Calculated properties

crystal & symmetry & system & method & remark & result & measured \\
\hline
triclinic SrSc$_{2}$(SeO$_{3}$)$_{4}$ & P$\bar{1}$, triclinic & point defect $\mathrm{Sm_{Sr}}$, optimal growth conditions for forming the defect & r2SCAN with HSE06 band edges & - & ΔE$_{f}$(q = +1) with the Fermi energy at the VBM -1.39 eV; ΔE$_{f}$(q = 0) with the Fermi energy at the VBM 2.28 eV; ΔE$_{f}$(q = -1) with the Fermi energy at the VBM 5.17 eV; ΔE$_{f}$(q = -2) with the Fermi energy at the VBM 9.17 eV; ΔE$_{f}$(q = -3) with the Fermi energy at the VBM 12.96 eV & - \\
Pt2In3 & P-3m1 & at 300 K & r2SCAN & metallic, and in good metals electrons carry most of the heat; the lattice part leaves out scattering by electrons, so may be too high & electronic part of the thermal conductivity at 300 K derived from the electrical resistivity via the W–F law 80 W m-1 K-1; a-axis lattice thermal conductivity 2.0 W m-1 K-1; κ$_{ph}$ ∥ b 2.0 W m-1 K-1; LTC along the c-axis 2.1 W m-1 K-1 & - \\
trigonal Ra$_{2}$SrSe$_{3}$ & P$\bar{3}$m1, trigonal & point defect $\mathrm{Li_{Sr}}$, optimal growth conditions for forming the defect & r2SCAN+rVV10 with HSE06 band edges & further charges may be stable & midgap formation energy 0.73 eV & - \\
orthorhombic Sr$_{2}$PdPtAl$_{4}$ & Amm2, orthorhombic & - & r2SCAN & - & average Sr Bader charge 1.35 e; average Pd Bader charge -3.08 e; average Pt Bader charge -3.85 e; average Al Bader charge 1.06 e & - \\
triclinic C$_{14}$H$_{9}$Cl$_{2}$N$_{3}$O$_{3}$S & P$\bar{1}$, triclinic & - & r2SCAN+rVV10 & - & energy above hull (E$_{hull}$) 369 meV/atom; atomisation energy per atom 5.04 eV/atom; ρ 1.72 g cm⁻³ & - \\
ramsdellite-type TiO$_{2}$(001) slab & - & - & r2SCAN & - & VBM depth below vacuum 7.90 eV & TiO2 (P42/mnm): surface ionisation energy 7.36 eV (single crystal, (001) face, photoelectron spectroscopy) \\
cubic Cs$_{2}$SrNpO$_{6}$ & Fm$\bar{3}$m, cubic & - & r2SCAN & - & D(E$_{F}$) 1.06 per eV per atom & - \\
FeAsO3 & R-3 & - & r2SCAN+U & - & ρ 4.18 g cm⁻³; energy above the convex hull of competing phases 29 meV/atom & - \\